crystal & symmetry & system & functional & remark & result & measured \\
\hline
CaPTe3 & P21/c & - & r2SCAN+rVV10 & - & valence-band hole effective mass at an angle of 15° to the reciprocal axis c* 0.53 m0; effective mass of holes in the b direction 2.1 m0; valence-band hole effective mass at an angle of 15° to a 2.7 m0 & - \\
F6INa & R-3 & - & PBEsol+SOC & without LO-TO splitting & ω_max(Γ) 572 cm^-1 & - \\
Ba2PdGe6 & P-3m1 & - & r2SCAN meta-GGA & - & E_f -0.47 eV/atom & - \\
BaF8TiTl2 & P2/m & - & r2SCAN meta-GGA & - & E_f -3.22 eV/atom & - \\
CsS3Sn & P-1 & - & r2SCAN+rVV10 & - & E_f -0.88 eV/atom & - \\
zirconium(IV) sulfide & P63mc & vanadium at the zirconium position & r2SCAN+rVV10 with HSE06 band edges & - & PL band width W(300 K) for electron capture by the 0 state 0.40 eV & - \\
Al0.9375Ga0.0625P0.9375Sb0.0625/GaP on GaP(001) & - & - & HSE06+SOC & - & ΔE_c (GaP relative to Al0.9375Ga0.0625P0.9375Sb0.0625) 0.600 eV; ΔE_v (Al0.9375Ga0.0625P0.9375Sb0.0625 relative to GaP) -0.145 eV; calculated E_g(Al0.9375Ga0.0625P0.9375Sb0.0625) 1.763 eV; calculated E_g(GaP) 2.218 eV & - \\
Sr5Al2F16 & Ccce & - & r2SCAN meta-GGA & has imaginary modes & frequency of the highest polar LO mode 685 cm^-1 & - \\
SbSe4Te & C2/m & - & r2SCAN+D3(BJ) & - & density 5.787 g/cm3; nearest-neighbor distance averaged over all atoms 2.793 Å & - \\
NiAs-type titanium monoantimonide & P63/mmc & NSP calculation & r2SCAN meta-GGA & - & E_f -0.57 eV/atom & TiSb (P63/mmc): formation enthalpy = -127 kJ/mol (at 298 K, by direct synthesis calorimetry) \\
Ga4SnSb2Te & I-4 & - & G0W0 with spin-orbit coupling & - & calculated energy gap 0.33 eV & - \\
RhSn5Sr & P4/mmm & - & r2SCAN meta-GGA & - & DOS at the Fermi level 0.28 per eV per atom & - \\